DFT results

With r2SCAN, we obtain for trigonal As4Ca3Y5 (P-3m1, no. 164) (no spin) a ρ of 3.82 g/cm3, a cohesion energy of 4.35 eV/atom and a DOS(EF) of 0.583 per eV per atom. Calculations on rocksalt BrK (at 3 GPa) with r2SCAN+D3(BJ) yield a V/N of 30.8 Å^3/atom. As measured, BrK (Fm-3m) at ambient pressure has a volume of 35.69 Å³/atom (diffraction). With GFN1-xTB (tight binding), we obtain for cubic AsB (+2.25% biaxial strain in the (001) plane, other dimensions held) a strain-induced change in total energy of 14.80 meV/atom and an average of the two in-plane principal stresses (tension taken as positive) of 7.622 GPa. With TASK, we obtain for SrThBr6 (Pmma) a calculated difference between the minimum direct gap and the fundamental gap with the TASK functional of 0.19 eV. With r2SCAN+U, we obtain for Cr2ReO6 (P42/mnm) a ρ of 6.94 g/cm3. Calculations on orthorhombic CaCl2 (Pnnm, no. 58) with PET-OMAD-S (machine-learned potential) (remark: doubtful) yield a lowest Γ-point phonon frequency excluding acoustic modes (imaginary reported as negative) of 11.03 cm⁻¹. With r2SCAN+U, we obtain for tetragonal CoMn3O4 (I-42m, no. 121) a ρ of 4.64 g/cm3 and a ΔE vs. competing phases of 26 meV/atom. Calculations on cubic CeInNi4 (F-43m, no. 216) with r2SCAN yield a ρ of 9.33 g/cm3, a ΔE vs. competing phases of -4 meV/atom, a cohesion energy of 4.51 eV/atom and a DOS(EF) of 1.10 per eV per atom. With r2SCAN, we obtain for CuGaO2 grown at 1100 °C (anion share 0.65, Cu share 1) with Mg at a doping level of 10^18.5 cm⁻³ (remark: a lower limit) a common logarithm of the solubility per cubic centimeter of 21.50. With LDA, we obtain for rhombohedral LiS2Sc (R-3m, no. 166) (at 2 GPa) an electron effective mass of 0.49 m_0. With PBEsol+DMFT at 600 K with J = 0.38 eV, paramagnetic, we obtain for trigonal MnNaO4Tl (P-3m1, no. 164) (j: 0.38, double counting: following, kelvin: 600) a paramagnetic DMFT band gap of 0.0 eV, an effective mass enhancement from dynamical mean-field theory of 1.7, a γ_DMFT per f.u. of 38.4 mJ/(mol K²), a largest persistent on-site moment along one axis in the paramagnetic DMFT solution of 0.7 μB and a largest instantaneous local magnetic moment along one axis from DMFT of 1.77 μB. Calculations on hexagonal AcI (P6_3/mmc, no. 194) with r2SCAN+rVV10 yield a formation energy of -1.24 eV/atom. With r2SCAN, we obtain for tetragonal CoPPt (P4/nmm, no. 129) a net magnetization of 0.00 μB/atom. Calculations on tetragonal BGaP2 (P-4m2, no. 115) (-1.5% biaxial strain in the (001) plane) with PBEsol yield a V/N of 15.1 Å^3/atom. With r2SCAN+rVV10, we obtain for trigonal BiLaOSe2 (P-3m1, no. 164) a V/N of 25.1 Å^3/atom. With PBE, we obtain for the neutral Mg vacancy in tetragonal ordered Mg0.5Cd0.5F2 (P4/mmm, no. 123) (24-atom cell) a net spin magnetization integrated over the cell of 1.987 μB and a maximum local spin moment of 0.135 μB.